Ba6ZrTi4TaN12 (P21/m); DFT-r2SCAN; magnetic moment 0.00 μB/atom
monoclinic silver manganese chloride (AgMn₅Cl₁₂) (No. 12); r2SCAN+U+rVV10; electron mass (at 2° from a) 6.3 m_e; electron mass (along b) 18 m_e
tetragonal Cs₂VP₄O₁₃ (No. 107); r2SCAN+U; density 3.07 g/cm³; energy above competing phases 28 meV/atom
TmNiP (P63/mmc); DFT-r2SCAN; bulk modulus 139 GPa
hexagonal intermetallic Sc₃RuIn₃Sn₂ (No. 189); DFT-r2SCAN; interband ε2 (3 eV) 22; interband ε2 (5 eV) 9.1
V12NiSn3 (Pmmm); DFT-r2SCAN; formation energy -0.10 eV/atom
tetragonal intermetallic Y₂RuZn (No. 123); DFT-r2SCAN; colour CIELAB (L*) 74; colour CIELAB (a*) -1; colour CIELAB (b*) 2; colour CIELAB (C*) 2
D019 Fe3Ga (P63/mmc), -1.6% biaxial strain in the (10-10) plane; DFT-r2SCAN; density of states within about 0.2 eV of the Fermi level 0.589 states/eV per atom; spin polarisation near the Fermi level -35.06 %; largest spin moment on one atom 2.694 μB; energy relative to the unstrained cell 4.322 meV/atom; mean in-plane stress, positive in tension -3.474 GPa [measured: unstrained Fe3Ga (Fm-3m): ordered moment 2.5 μB (for Fe)]
rhombohedral intermetallic CaMg₂Cu₉ (No. 166); DFT-r2SCAN; field gradient Vzz (Ca) 1.65 ×10²¹ V/m²; field gradient's asymmetry (Ca) 0.00; quadrupole coupling size (Ca) 1.63 MHz; highest NQR line (Ca) 0.349 MHz; field gradient Vzz (Mg) 0.03 ×10²¹ V/m²
monoclinic iron palladium fluoride (FePd₂F₈) (No. 12); r2SCAN+U; mean Bader charge (Fe) 2.16 e; mean Bader charge (Pd) 1.44 e; mean Bader charge (F) -0.63 e
monoclinic Ag₂SiSe₃ (No. 14), vacancy on the Se sublattice, site 4e at 0.04 0.75 0.85; DD-RSH-CAM (remark: further charges may be stable); transition level above valence band (+2/0) 0.59 eV; transition level below conduction band (+2/0) 1.57 eV
monoclinic RbTaO₃, hole carriers; HSE06 + SOC (remark: The holes are so heavy that they may hop rather than move in bands, which the calculation assumes); Seebeck coefficient at 600 K (doping 1e+18 per cm³) 786 μV/K; Seebeck coefficient at 600 K (doping 1e+19 per cm³) 587 μV/K; Seebeck coefficient at 600 K (doping 1e+20 per cm³) 389 μV/K; Seebeck coefficient at 600 K (doping 1e+21 per cm³) 189 μV/K
tetragonal yttrium cobalt copper silicide (YCoCuSi₂) (No. 119); DFT-r2SCAN; electrons per atom (filled shells, Y 4d) 2.3; band centre from the Fermi level (filled shells, Y 4d) -2.93 eV; electrons per atom (filled shells, Co 3d) 7.9; band centre from the Fermi level (filled shells, Co 3d) -2.41 eV; electrons per atom (filled shells, Cu 3d) 9.7; band centre from the Fermi level (filled shells, Cu 3d) -4.13 eV
orthorhombic CBr₂O₄ (No. 33); r2SCAN0; calculated band gap 4.40 eV
BaAl2H8 (R-3m); DFT-r2SCAN; electron effective mass 0.47 m_e
hexagonal Ca₄OCl₆ (No. 186); DFT-HSE06; calculated band gap 6.78 eV
hexagonal CdS(101̄0)/tetragonal BaS₃(100) stack; r2SCAN+rVV10; work of separation 0.932 J/m²; shortest distance across 2.57 Å; interface dipole 0.345 eV
tetragonal Tl₄H₃F (No. 139), on the lattice of K4H3F; DFT-PBEsol; lowest optical phonon at the zone centre (negative if imaginary) -703.7 cm⁻¹
trigonal cobalt indium silicide (Co₂In₂Si₃) (No. 164); DFT-r2SCAN; density 6.34 g/cm³; cohesive energy 4.30 eV/atom; states at Fermi level 0.32 per eV per atom
tetragonal radium magnesium silicide (RaMgSi) (No. 129); DFT-HSE06; calculated band gap with spin-orbit coupling 0.00 eV
rhombohedral bismuth magnesium selenide (Bi₂MgSe₄) (No. 166); r2SCAN+rVV10; bulk modulus 37 GPa
cubic Rb₆SbO₅Cl (No. 216); DFT-HSE06; calculated band gap 2.43 eV
orthorhombic Ba₅Si₂N₆ (No. 19), C atom occupying a N lattice site, site 4a at 0.06 0.82 0.39, in equilibrium with the phases into which the crystal would decompose; r2SCAN with HSE06 band edges; formation energy with Fermi level at valence band top (charge +3) 2.65 eV; formation energy with Fermi level at valence band top (charge +2) 3.00 eV; formation energy with Fermi level at valence band top (charge 0) 4.62 eV; formation energy with Fermi level at valence band top (charge -1) 6.16 eV
monoclinic C₂H₆Se₆ (No. 14), -0.5% uniaxial strain along [010]; PBE0; calculated smallest direct gap 2.086 eV
trigonal zirconium molybdenum oxide (ZrMo₂O₈) (No. 164), electrons as charge carriers; r2SCAN + SOC; Seebeck coefficient at 900 K (doping 1e+18 per cm³) -737 μV/K; Seebeck coefficient at 900 K (doping 1e+19 per cm³) -539 μV/K; Seebeck coefficient at 900 K (doping 1e+20 per cm³) -342 μV/K; Seebeck coefficient at 900 K (doping 1e+21 per cm³) -156 μV/K
tetragonal magnesium gallium tin arsenide (MgGa₂SnAs₄) (No. 121), Zn atom occupying a Ga lattice site, in the growth that favours it most; r2SCAN+rVV10 with HSE06 band edges; formation energy with Fermi level in mid gap 0.33 eV
Zr4Ge2CN (P-3m1); DFT (LDA); volume 15.5 Å³/atom
Ga6AlP5As2 (R3m); PET-OMat-S (machine-learned potential) (remark: without LO-TO splitting); highest zone-center phonon 433 cm-1
tetragonal CaAgSbO₄ (No. 82); DFT-PBEsol; lowest optical phonon at the zone centre (negative if imaginary) 37.89 cm⁻¹
film of V on α-Ga₂O₃(112̄0); r2SCAN with HSE06 band edges (remark: this method failed its lab check); electron barrier -0.03 eV; hole barrier 4.66 eV
Y5TaRu6 (Immm); DFT-r2SCAN; colour CIELAB (L*) 73; colour CIELAB (a*) 0.00; colour CIELAB (b*) 7; colour CIELAB (C*) 7
orthorhombic barium scandium oxide (Ba₂Sc₂O₅) (No. 55), electrons as charge carriers; HSE06 + SOC; Seebeck coefficient at 300 K (doping 1e+18 per cm³) -509 μV/K; Seebeck coefficient at 300 K (doping 1e+19 per cm³) -314 μV/K; Seebeck coefficient at 300 K (doping 1e+20 per cm³) -143 μV/K; Seebeck coefficient at 300 K (doping 1e+21 per cm³) -45 μV/K